stannous oxide (SnO) (Pca2_1) (at p = 2 GPa) was studied in LDA (remark: without LO-TO splitting), where its top zone-centre optical mode equals 511 cm^-1.
Within PBEsol, Lu5In (P4/mmm) (remark: without LO-TO splitting) is found to have a top zone-centre optical mode of 130 cm^-1.
CrSnSbO6 (P4_2nm) was studied in r²SCAN+U (remark: without LO-TO splitting), where its top zone-centre optical mode equals 782 cm^-1.
Within r2SCAN, barium tetrafluorobromate (BaBr2F8) (I-4) (remark: without LO-TO splitting) is found to have a top zone-centre optical mode of 534 cm^-1.
Within PET-OMat-S (machine-learned potential), Co2Fe3 (C2/m) (under biaxial strain of +2.4% in the (001) plane, other dimensions fixed) (remark: without LO-TO splitting) is found to have a top zone-centre optical mode of 253 cm^-1.
Within r2SCAN, Ba3MoN4 (Pbca) (remark: without LO-TO splitting) is found to have a top zone-centre optical mode of 860 cm^-1.
Within MACE-MPA-0 (machine-learned potential), Pt2GaS3 (Cm) (remark: without LO-TO splitting) is found to have a top zone-centre optical mode of 413 cm^-1.
KBaAs (F-43m) was studied in HSE06 (remark: without LO-TO splitting), where its top zone-centre optical mode equals 131 cm^-1.
manganese disulfide (MnS2) (R-3m) ((0001)-plane biaxial strain: +3.6%) was studied in r²SCAN+rVV10 (remark: without LO-TO splitting), where its top zone-centre optical mode equals 358 cm^-1. Experimentally, unstrained MnS2 (pyrite, Pa-3) has a highest zone-centre phonon of 480 cm⁻¹ (powder, Raman scattering in diamond anvil cell).
ordered Mg0.5Zn0.5Te (Pmn2_1) was studied in r²SCAN+rVV10 (remark: without LO-TO splitting), where its top zone-centre optical mode equals 278 cm^-1.
indium sesquioxide (In2O3) (C2/m) (uniaxial [100] strain of -1.5%) was studied in r2SCAN (remark: without LO-TO splitting), where its top zone-centre optical mode equals 662 cm^-1. When In2O3 (Ia-3) is measured, the highest zone-centre phonon is 636 cm⁻¹ (at 10 K, by Raman spectroscopy, on a single crystal).
GeSSe (Cc) was studied in PET-MAD-S 1.6 (machine-learned potential) (remark: without LO-TO splitting), where its top zone-centre optical mode equals 375 cm^-1.
Within r2SCAN, LaPtAs (I4_1md) ((110)-plane biaxial strain: +3%) (remark: without LO-TO splitting) is found to have a top zone-centre optical mode of 208 cm^-1.
Mg2CoF6 (R3) was studied in r²SCAN+U (remark: without LO-TO splitting), where its top zone-centre optical mode equals 510 cm^-1.
Within PBEsol, Ba3Ti2O7 (I4/mmm) (remark: without LO-TO splitting) is found to have a top zone-centre optical mode of 606 cm^-1.
TaPtAl (F-43m) was studied in PBEsol (remark: without LO-TO splitting), where its top zone-centre optical mode equals 291 cm^-1.
Within r2SCAN, Rh10SnPb (C2/m) (uniaxial [100] strain of -1%) (remark: without LO-TO splitting) is found to have a top zone-centre optical mode of 226 cm^-1.
Within CHGNet 0.3.0 (machine-learned potential), TaW5 (Cmmm) (at p = 6 GPa) (remark: without LO-TO splitting) is found to have a top zone-centre optical mode of 132 cm^-1.
Within rVV10, 1T-titanium ditelluride (uniaxial [1-100] strain of +1.5%) (remark: without LO-TO splitting) is found to have a top zone-centre optical mode of 248 cm^-1.
Al3CoNi2 (P4/mmm) was studied in PET-OMat-S (machine-learned potential) (remark: without LO-TO splitting), where its top zone-centre optical mode equals 350 cm^-1.
Within PBEsol, ReTiB2 (Amm2) (remark: without LO-TO splitting) is found to have a top zone-centre optical mode of 700 cm^-1.
AgZn2GaSe4 (I-42m) (-2.4% uniaxial strain along [110]) was studied in r2SCAN (remark: without LO-TO splitting), where its top zone-centre optical mode equals 253 cm^-1.
Within PBEsol, FeAgNi (I4mm) (using the FeRhNi cell parameters) (remark: without LO-TO splitting) is found to have a top zone-centre optical mode of 302 cm^-1.
Within HISS, ordered In0.25Ga0.75As (Pmm2) (under biaxial strain of +1% in the (010) plane, other dimensions fixed) (remark: without LO-TO splitting) is found to have a top zone-centre optical mode of 271 cm^-1.
Within PBEsol, BaNiSn2 (Cmcm) (remark: without LO-TO splitting) is found to have a top zone-centre optical mode of 207 cm^-1.
Within AM05, Mg2AgGaTe4 (I-42m) (+1.5% uniaxial strain along [001]) (remark: without LO-TO splitting) is found to have a top zone-centre optical mode of 271 cm^-1.
Within PBEsol+U, EuHgSnS4 (Ama2) (remark: without LO-TO splitting) is found to have a top zone-centre optical mode of 373 cm^-1.
Sr5Sb2OTe (P4/mmm) (using the Ba5Sb2OTe cell parameters) was studied in r2SCAN (remark: without LO-TO splitting), where its top zone-centre optical mode equals 230 cm^-1.
Within r2SCAN, LiCa4B3N6 (Im-3m) (remark: without LO-TO splitting) is found to have a top zone-centre optical mode of 1762 cm^-1.
SrPd2Al3 (P6/mmm) was studied in HISS (remark: without LO-TO splitting), where its top zone-centre optical mode equals 366 cm^-1.
ordered Ga0.4Al0.6P0.8As0.2 (Imm2) was studied in PET-OMAD-S (machine-learned potential) (remark: without LO-TO splitting), where its top zone-centre optical mode equals 453 cm^-1.
C4H14F2N2O10P2U2 (P-1) was studied in r²SCAN+rVV10 (remark: without LO-TO splitting), where its top zone-centre optical mode equals 3292 cm^-1.